1. TeS (P1): DFT-HSE06 computed E_g^dir 1.81 eV, computed electronic band gap E_g with SOC included 1.32 eV, computed direct gap E_g,dir with spin-orbit coupling included 1.70 eV
2. RuTiScO6 (P-31c): DFT-r2SCAN computed E_g^dir 1.28 eV
3. ZnYLiP2 (P3m1): DFT-HSE06 computed E_g^dir 2.17 eV, computed electronic band gap E_g with SOC included 1.04 eV
4. Mn2BaO4 (Pbcm): r2SCAN+U computed E_g^dir 2.60 eV
5. GaNaP (C2/m): DFT-HSE06 computed E_g^dir 0.91 eV
6. NbRuLi2O6 (Pc): DFT-HSE06 computed E_g^dir 2.13 eV
7. Bi2ZnF12 (P-1): DFT-HSE06 computed E_g^dir 4.33 eV, computed electronic band gap E_g with SOC included 4.33 eV, computed direct gap E_g,dir with spin-orbit coupling included 4.35 eV
8. MgZrTe3 (Pnma): r2SCAN+rVV10 computed E_g^dir 0.81 eV
9. BaBe2B2O6 (Fddd): DFT-HSE06 computed E_g^dir 7.51 eV, computed electronic band gap E_g with SOC included 7.37 eV
10. IrNaKCl6 (P-31c): r2SCAN+rVV10 computed E_g^dir 0.28 eV
11. PaSrCl6 (C2/m): DFT-HSE06 computed E_g^dir 3.31 eV
12. TcNa3Cl7 (Cm): DFT-HSE06 computed E_g^dir 3.20 eV
13. LiPbUCl6 (P-31c): DFT-HSE06 computed E_g^dir 2.59 eV
14. ZnSeO3 (Pbca): revPBE (remark: it relaxed far from the starting structure) computed E_g^dir 4.01 eV
15. GaCsI4 (I-4): DFT-HSE06 computed E_g^dir 3.95 eV, computed electronic band gap E_g with SOC included 3.34 eV, computed direct gap E_g,dir with spin-orbit coupling included 3.72 eV
16. CdSr2AsP (Cmc2_1): r2SCAN+rVV10 computed E_g^dir 1.17 eV
17. wurtzite CdSe, lattice parameters and atomic positions from r2SCAN+rVV10: DD-RSH-CAM with spin-orbit coupling computed E_g^dir 1.97 eV [experimental value: band gap 1.74 eV (300 K)]
18. BaNb2O6 (Pbam): DFT-HSE06 computed E_g^dir 4.63 eV [experimental value: BaNb2O6 (C2221): band gap 3.77 eV (powder, diffuse reflectance)]
19. Cu2GeTeSe2 (Imm2): DFT-HSE06 computed E_g^dir 0.57 eV, computed electronic band gap E_g with SOC included 0.40 eV
20. Sn2Lu2O7 (Fd-3m): DFT-HSE06 computed E_g^dir 4.42 eV, computed electronic band gap E_g with SOC included 4.40 eV, computed direct gap E_g,dir with spin-orbit coupling included 4.40 eV
21. Ag3O8C2 (P2_1/c): DFT-r2SCAN computed E_g^dir 0.44 eV
22. Sn2InNa (P2_12_12_1): r2SCANh computed E_g^dir 0.95 eV, computed electronic band gap E_g with SOC included 0.62 eV, mass density 5.24 g/cm³, ΔE vs. competing phases 1 meV atom⁻¹
23. ordered Ga0.5Al0.5Sb (R3m): DFT-HSE06 computed E_g^dir 1.05 eV
24. Mg2SrAs2 (P-3m1): GW (G0W0 from r2SCAN) computed E_g^dir 2.76 eV, quasiparticle weight at the valence band maximum 0.77, quasiparticle residue at the bottom of the conduction band 0.79, computed electronic band gap E_g with SOC included 2.32 eV, computed direct gap E_g,dir with spin-orbit coupling included 2.67 eV